First-principles data

According to r2SCAN+rVV10, yttrium hafnate pyrochlore has a formation energy of -3.89 eV per atom. At the r2SCAN level, Ga2KCsH8 (R-3) shows a formation energy of -0.25 eV per atom. At the MACE-MPA-0 (machine-learned potential) level, Hf2VCr2N5 (R3m) shows a formation energy of -1.09 eV per atom. According to r2SCAN, SrZn2AsN (Cmcm) has a formation energy of -0.57 eV per atom. According to PBEsol, SnZn2Se4 (I-4) has a formation energy of -0.50 eV per atom. At the PBEsol level, ZnAlY6Mg4 (P2/c) (SL with (m, n) = (2, 2)) shows a formation energy of -0.19 eV per atom. At the WC level, AuKSe2O8 (P-1) (remark: doubtful: it includes the strain energy of another functional's geometry) shows a formation energy of -0.69 eV per atom. At the MACE-MPA-0 (machine-learned potential) level, Ga2In2S5Se (C2) shows a formation energy of -0.46 eV per atom. At the r2SCAN+rVV10 level, HfTe3 (hafnium tritelluride) (P21/m) shows a formation energy of -0.73 eV per atom. At the r2SCAN level, Li4GeSiO6 (C2) shows a formation energy of -2.39 eV per atom. According to r2SCAN+rVV10, Pr6RuBr10 (P-1) has a formation energy of -1.80 eV per atom. According to r2SCAN, Co2Mn2GeSi (P1) has a formation energy of -0.37 eV per atom. According to r2SCAN, CsCaWReO8 (P2/c) has a formation energy of -2.42 eV per atom. At the r2SCAN level, AlBaSi (P63/mmc) shows a formation energy of -0.47 eV per atom. According to LDA, Pt3SnGe2 (P6/mmm) has a formation energy of -0.24 eV per atom. At the rVV10 level, ScLaH2ClI3 (P3m1) shows a formation energy of -1.48 eV per atom. At the r2SCAN level, B3PSb2 (P3m1) shows a formation energy of 0.19 eV per atom. At the r2SCAN+rVV10 level, AlBi3Se6 (Cmc21) shows a formation energy of -0.52 eV per atom. At the PET-OMat-S (machine-learned potential) level, Pt4Nb7Ta (I4mm) shows a formation energy of -0.37 eV per atom. At the r2SCAN+D3(BJ) level, Bi2Se2ICl (P3m1) (SL with (m, n) = (2, 2)) shows a formation energy of -0.69 eV per atom. At the r2SCAN+D3(BJ) level, CaO4 (P2/m) shows a formation energy of -1.08 eV per atom. According to r2SCAN, Zr6SiSb2 (P-62m) has a formation energy of -0.81 eV per atom. According to r2SCAN, SiAs (silicon monoarsenide) (R3m) has a formation energy of -0.11 eV per atom. According to r2SCAN, keithconnite (Pd20Te7) has a formation energy of -0.28 eV per atom. Measurements on Ga2Y (P6/mmm) find a formation enthalpy of -204.3 kJ/mol (powder, high-temperature direct synthesis calorimetry). According to r2SCAN, Ga2Y (P6/mmm) has a formation energy of -0.77 eV per atom. When GeS (Pnma) is measured, the formation enthalpy is -69 kJ/mol (298 K). At the rev-vdW-DF2 level, orthorhombic germanium(II) sulfide (Pnma) shows a formation energy of -0.34 eV per atom. According to r2SCAN, Al5Rh3 (Cmm2) has a formation energy of -0.72 eV per atom. At the r2SCAN+U level, NaCu2NiCl6 (P-1) shows a formation energy of -1.04 eV per atom. According to HSE06, SrSnO3 (strontium tin oxide) (Imma) has a formation energy of -2.31 eV per atom. At the LDA level, CaHfP (P4/nmm) (remark: doubtful: it includes the strain energy of another functional's geometry) shows a formation energy of -0.94 eV per atom. According to r2SCAN, K3MoO7P (C2/m) has a formation energy of -2.38 eV per atom. At the r2SCAN level, K3U2TiS6 (C2/m) shows a formation energy of -1.73 eV per atom.